First-principles data

Q: What does r²SCAN give for Cu2Sn3 (space group R-3c)?
A: The ε_2^inter(0.5 eV) is 132, the ε_2^inter(0.75 eV) is 116, the ε_2^inter(1 eV) is 73, the ε_2^inter(1.25 eV) is 62, the ε_2^inter(1.5 eV) is 52 and the ε_2^inter(2 eV) is 22.

In the lab, HfPt (Pm-3m) shows a volume of 16.85 Å³/atom (diffraction).
Task: estimate the AM05 result for HfPt (space group P4/nmm).
Answer: volume 18 Å³ per atom